{"formula": "LuAuGe", "sg": "P63mc", "case": "+3% biaxial strain in the (0001) plane", "xc": "PBEsol", "remark": "doubtful", "ρph(300 K) in the ab plane [micro-ohm cm]": 41.49, "phonon-limited resistivity along the c axis at 300 K [micro-ohm cm]": 106.3, "electron-phonon mass enhancement parameter λ": 0.150, "electronic MFP λe (T = 300 K) [nm]": 15.14, "measured": "unstrained LuAuGe (P63mc): resistivity 90 μΩ cm (polycrystal, 300 K)"}
{"formula": "ordered LiCl₀.₅Br₀.₅", "sg": "P3m1", "case": "(11-20) face, film thickness 4.0 Å", "xc": "PBEsol", "E_vac − E_VBM [eV]": 7.5}
{"formula": "Cs₂PaF₇", "sg": "C2/c", "xc": "r2SCAN", "formation energy from the elements [eV per atom]": -3.8}
{"formula": "Zr2BTe", "sg": "P63/mmc", "xc": "r2SCAN", "density ρ [g/cm³]": 6.86, "energy relative to the most stable decomposition products [meV/atom]": 8, "energy of cohesion [eV per atom]": 5.90, "D(EF) [per eV per atom]": 0.53}
{"formula": "RaAu", "sg": "Cmcm", "xc": "isotropic Eliashberg theory in PBEsol", "Tc (isotropic Migdal–Eliashberg) [K]": 0.0}
{"formula": "CoMnF6", "sg": "R-3", "xc": "r²SCAN+U", "atomic volume [Å³ per atom]": 12}
{"formula": "Rb2NiP2", "sg": "Cmcm", "case": "temperature: 300, doping: 20", "xc": "r2SCAN", "transport effective mass of electrons for n = 10²⁰ cm⁻³ at 300 K [m_e]": 1.29, "complexity factor (n-type, 10²⁰ carriers/cm³, 300 K)": 3.9, "(S²σ)_max for electron doping along the highest-PF axis (CRTA, τ = 10 fs, T = 300 K) [μW/(cm K²)]": 41.1, "p-type conductivity mass at 300 K and a doping level of 10²⁰ cm⁻³ [m_e]": 1.61, "Nv*K* for holes (p = 10²⁰ cm⁻³, T = 300 K)": 4.0, "maximum p-type power factor along the best axis at 300 K (τ = 10 fs) [μW/(cm K²)]": 52.5}
{"formula": "L12 AlCu₃", "xc": "SCAN", "atomic volume [Å³ per atom]": 12}
{"formula": "fluorite-type LaH₂", "case": "under biaxial strain of -1% in the (001) plane", "xc": "PBE", "softest optical mode frequency at q = 0 (negative if unstable) [cm^-1]": 810.0}
{"formula": "Li2Pt2Sn", "sg": "P3m1", "xc": "r2SCAN", "atomic volume [Å³ per atom]": 17}
{"formula": "ZnSiO₃", "sg": "R-3c", "xc": "PBEsol", "ΘD (elastic) [K]": 466.4}
{"formula": "Ce₂Rh₃Ga", "sg": "R-3m", "xc": "r2SCAN", "shear modulus [GPa]": 45, "Young's modulus (Y) [GPa]": 121}
{"formula": "YSi₂", "sg": "P6/mmm", "xc": "PET-OMat-S (machine-learned potential)", "bulk modulus [GPa]": 78}
{"formula": "ZrSiC₂", "sg": "P3m1", "xc": "PBE", "hole conductivity effective mass (directional harmonic mean) [m_e]": 0.374}
{"formula": "hexagonal close-packed Re", "case": "under biaxial strain of +2.4% in the (0001) plane", "xc": "revPBE", "DOS within ~0.2 eV of EF [states/eV per atom]": 0.920}
{"formula": "EuBiO₃", "sg": "P4/nmm", "xc": "r²SCAN+rVV10", "density ρ [g/cm³]": 8.51, "energy of cohesion [eV per atom]": 4.96, "D(EF) [per eV per atom]": 0.10}
{"formula": "TlReO₄", "sg": "I4₁/a", "xc": "r2SCAN", "density ρ [g/cm³]": 6.90, "energy relative to the most stable decomposition products [meV/atom]": -171, "energy of cohesion [eV per atom]": 5.16, "measured": "TlReO4 (phase not stated): density 6.89 g/cm³"}
{"formula": "TlSbP₂Se₆", "sg": "P2₁", "xc": "r²SCAN+rVV10", "total magnetic moment per atom [Bohr magnetons per atom]": 0.0}
{"formula": "TbCr₂Si₂", "sg": "I4/mmm", "case": "spin-unpolarized", "xc": "PBE", "atomic volume [Å³ per atom]": 16}
{"formula": "half-Heusler HfNiSn", "sg": "F-43m", "xc": "PBEsol", "remark": "without LO-TO splitting", "maximum zone-center phonon frequency (no LO-TO splitting) [cm^-1]": 230}
{"formula": "ordered Ge₀.₂₅Si₀.₇₅", "sg": "P-4m2", "case": "under biaxial strain of +2.4% in the (110) plane", "xc": "PET-OMAD-S (machine-learned potential)", "atomic volume [Å³ per atom]": 21}
{"formula": "α-Ta₂C", "sg": "P-3m1", "case": "under biaxial strain of -3.6% in the (0001) plane", "xc": "r2SCAN", "remark": "without LO-TO splitting", "maximum zone-center phonon frequency (no LO-TO splitting) [cm^-1]": 703}
{"formula": "AgAlS₂", "sg": "P3m1", "xc": "r²SCAN+rVV10", "density ρ [g/cm³]": 4.56, "energy relative to the most stable decomposition products [meV/atom]": 54, "energy of cohesion [eV per atom]": 4.11, "measured": "AgAlS2 (chalcopyrite, I-42d): density 3.94 g/cm³"}
{"formula": "AcS", "sg": "P63/mmc", "xc": "r²SCAN+rVV10", "formation energy from the elements [eV per atom]": -2.3}